DFT-HSE06 predicts that CsK$_2$S$_4$V [P$\bar{4}$] has a computed minimum direct band gap of 2.63 eV.
DFT-PBEsol predicts that hexagonal magnesium diboride (remark: doubtful) has an ab-plane electron-phonon resistivity at room temperature of 5.988 μΩ cm, a c-axis electron-phonon resistivity at room temperature of 5.477 μΩ cm and an electron-phonon coupling constant λ of 0.600. When it is measured, the resistivity is 16 μΩ cm (single crystal, 270 K, approximate), the resistivity is 9.6 μΩ cm (polycrystal, 300 K) and the electron–phonon coupling constant is 0.89 (polycrystal, 87.7% dense, by McMillan's formula, McMillan formula with Tc = 39 K).
r2SCAN+D4 predicts that O$_6$Sb$_2$W [P2$_1$/c] has a D$_{calc}$ of 6.98 g/cm3 and a decomposition energy ΔE$_d$ (compound minus competing phases) of 11 meV per atom. Experiment gives O6Sb2W (tungstibite, P21212) a density of 6.9 g/cm³ (single crystal).
HSE06, with the vacuum from r2SCAN+rVV10 predicts that a (0001) slab of AlAsSeSi [P$\bar{3}$m1] has a surface HSE06 ionization potential of 4.49 eV and an electron affinity χ of the lowest-energy surface calculated with HSE06 of 3.70 eV.
DFT-r2SCAN predicts that Ag$_2$Al$_3$Lu$_3$Pt [P$\bar{6}$2m] has a net magnetization of 0.00 μ_B/atom.
DFT-PBEsol predicts that B$_2$C$_4$La [Cc] has a net magnetization of 0.00 μ_B/atom.
DFT (LDA) gives ZnTe [F-43m] a mean atomic volume of 27.0 Å³/atom. In the lab, it shows a volume of 28.22 Å³/atom (diffraction).
DFT-PBEsol gives Ca$_2$MgTl$_3$ [P4/mmm] a D$_{calc}$ of 7.57 g/cm3 and a DOS(E$_F$) of 0.49 per eV per atom.